First-principles data

* Heusler Co₂SnTi: PET-OMATPES (a learned potential that was trained on r2SCAN), at its own relaxed structure and not DFT's cell volume per atom 13.9 Å³/atom; vs measured: volume = 13.91 Å³/atom (diffraction)